{"formula": "Fm-3m Ir2P(111) on P63mc PbI2(0001) [4H polytype]", "xc": "r²SCAN+rVV10", "remark": "this method failed a lab check: work of separation", "work per unit area to separate the interface into two free surfaces [J/m^2]": 0.85}
{"formula": "La₃NTe₃", "sg": "No. 12", "case": "point defect P_N, 1/4 substitution", "xc": "DFT-LDA", "energy of substitution [eV]": 2.77}
{"formula": "vacancy-ordered double perovskite K2TiCl6", "sg": "Fm-3m", "expt.": "volume = 26.08 Å³/atom (diffraction)", "xc": "SevenNet-l3i5 (machine-learned potential)", "V/N [A^3/atom]": 28.0}
{"formula": "Sr3Au4Al2", "sg": "C2/m", "xc": "r²SCAN", "rigidity modulus [GPa]": 18.3, "Young's modulus [GPa]": 49.0, "Poisson's ratio ν": 0.34, "volumetric mass density [g/cm^3]": 8.17, "B [GPa]": 50.7, "universal anisotropy index (5G_V/GR + KV/KR − 6)": 0.81}
{"formula": "C14H6AgN7O3", "sg": "Cm", "case": "electrons", "xc": "HSE06+SOC", "900 K Seebeck coefficient when doped to 1e+18 carriers per cubic centimeter [μV K⁻¹]": -774, "900 K Seebeck coefficient when doped to 1e+19 carriers per cubic centimeter [μV K⁻¹]": -576, "900 K Seebeck coefficient when doped to 1e+20 carriers per cubic centimeter [μV K⁻¹]": -377, "900 K Seebeck coefficient when doped to 1e+21 carriers per cubic centimeter [μV K⁻¹]": -175}
{"formula": "V₂PdC", "sg": "No. 194", "xc": "r²SCAN", "width of the photon-energy range with hyperbolic dispersion [eV]": 0.00, "average interband ε₂ between 800 and 2500 nm": 45}
{"formula": "NbIrSn", "sg": "F-43m", "case": "-1.6% biaxial strain in the (001) plane", "xc": "r²SCAN", "volumetric mass density [g/cm^3]": 11.41, "mean nearest-neighbour distance [angstrom]": 2.673, "shortest Nb nearest-neighbour distance [angstrom]": 2.673, "distance from Nb to its farthest first-shell neighbor [angstrom]": 2.673, "out-of-plane strain ε⊥ for the (001) orientation [%]": 1.639}
{"formula": "C₁₀H₁₂O₁₄Y₂", "sg": "No. 2", "case": "holes", "xc": "HSE06+SOC", "remark": "The holes are so heavy that they may hop rather than move in bands, which the calculation assumes", "300 K Seebeck coefficient when doped to 1e+18 carriers per cubic centimeter [μV K⁻¹]": 678, "300 K Seebeck coefficient when doped to 1e+19 carriers per cubic centimeter [μV K⁻¹]": 479, "300 K Seebeck coefficient when doped to 1e+20 carriers per cubic centimeter [μV K⁻¹]": 282, "300 K Seebeck coefficient when doped to 1e+21 carriers per cubic centimeter [μV K⁻¹]": 88}
{"formula": "BaLaCoNbO₆", "sg": "No. 1", "xc": "r²SCAN+U", "hole effective mass at 14° from [101̄] [m_e]": 3.2, "hole effective mass at 9° from [101] [m_e]": 4.1, "hole effective mass at 15° from the normal to the ac plane [m_e]": 12}
{"formula": "K₂CeYS₄", "sg": "No. 10", "xc": "r²SCAN+rVV10", "density of states effective mass for electrons [m_e]": 0.71, "effective conduction band density of states (300 K) [cm⁻³]": 1.5e+19, "energy difference from the first conduction band to the next with the same spin [eV]": 0.02, "spin splitting between the conduction band edges [eV]": 0.08, "valence-band hole effective mass [m_e]": 46, "hole DOS effective mass [m_e]": 15}
{"formula": "Y₂Ge₂O₇", "sg": "No. 96", "xc": "r²SCAN", "axial thermal expansivity (1/a)(da/dT) at room temperature [10⁻⁶/K]": 4.7, "thermal expansion coefficient along the b axis at room temperature [10⁻⁶/K]": 4.7, "c-axis CTE at room temperature [10⁻⁶/K]": 2.9}
{"formula": "TaRuCo2", "sg": "P4/mmm", "case": "+1.2% uniaxial strain along [100]", "xc": "r²SCAN", "DOS within ~0.2 eV of EF [states/eV per atom]": 0.902, "avg. Fermi velocity vF [10⁵ m/s]": 3.425, "energy relative to the unstrained structure [meV/atom]": 1.192, "stress along the uniaxial loading direction (positive for tension) [GPa]": 2.584}